Task: estimate the DFT-LDA result for a Sn-for-Sb substitution (site 1 of 3) in BiSb3Se2Te4 in No. 160 (11.1% Sn) (remark: doubtful).
Answer: cell spin magnetic moment 0.000 Bohr magnetons and largest local magnetic moment (spin contribution) 0.000 Bohr magnetons

Q: What does HSE06 hybrid DFT give for Br6K2Se in No. 225?
A: The calculated band-gap energy is 2.3 eV.

When unstrained Mg (hcp, P63/mmc) is measured, the highest zone-centre phonon is 7.23 THz, or 241 cm⁻¹ (290 K, Γ3+ mode, from force-constant fit to measured phonon data).
Q: What does DFT (PBEsol) give for hcp Mg in P63/mmc (+0.5% biaxial strain in the (0001) plane) (remark: without LO-TO splitting)?
A: The maximum zone-center phonon frequency (no LO-TO splitting) is 254 cm-1.

Q: What does r2SCAN+U give for CoMnO6Sr2 in No. 139?
A: The highest magnetic moment on any atom is 2.75 Bohr magnetons, the μ0M is 0.71 T, the magnitude of the spin polarisation P at the Fermi energy is 36 % and the ferromagnetic stabilization energy relative to the lowest competing magnetic order is 31.8 meV per magnetic atom.

Experiment gives BN (F-43m) a density of 3.49 g/cm³ (cubic, polycrystal, compact pressed at 2440 C, no residual graphitic BN, water immersion) and a = 3.615 Å (zinc blende, high-pressure form).
Q: What does DFT (PBEsol) give for cubic BN?
A: The mass per unit volume is 3.510 g/cm³, the average nearest-neighbor distance is 1.562 Å, the lattice constant a is 3.608 Å and the average distance from the N site to its 4 nearest neighbors is 1.562 Å.

Experimentally, B2Sc (P6/mmm) has a resistivity of 55 μΩ cm (293 K, approximate, read from a figure) and a resistivity of 15 μΩ cm (295 K).
Task: estimate the r2SCAN meta-GGA result for AlB2-type B2Sc.
Answer: phonon-induced electrical resistivity parallel to the basal plane at room temperature 8.488 μΩ·cm, 300 K lattice-scattering resistivity along c 9.381 μΩ·cm, electron-phonon coupling strength λ 0.320 and electron mean free path at room temperature 13.45 nm

Task: estimate the DFT (PBEsol) result for Br4HgLi2 in No. 121.
Answer: mass per unit volume 4.46 g/cm³

Task: estimate the DFT-LDA result for a (0001) film of Mo4Ta (about 14 Å thick ({111} on the underlying cubic axes), with Re for the outermost Mo) (remark: doubtful).
Answer: DOS within ~0.2 eV of EF 0.710 states/eV per atom

Task: estimate the r2SCAN meta-GGA result for CaGeP2Se6 in No. 4.
Answer: minimum principal strain per unit electric field along the polar axis -3.0 pC/N, highest piezoelectric coupling k² for thickness-shear vibration 1.4 %, largest transverse piezoelectric stress coefficient e31,f of a film clamped in plane 0.15 C/m2 and highest thin-film figure of merit for energy harvesting (e31,f²/ε) 0.2 GPa

Q: What does r2SCAN meta-GGA give for InRh3Sc2 in No. 123?
A: The formation energy is -0.9 eV per atom.

Task: estimate the r2SCAN meta-GGA result for the (10-1) facet of Au2ScZr in No. 6.
Answer: surface energy per unit area 1.5 J m⁻²

Q: What does DFT (PBEsol) give for Al2As3B in No. 156 (+2.4% shear strain between [1-100] and [0001])?
A: The elastic strain energy is 1.401 meV atom⁻¹ and the shear stress σs is 0.933 GPa.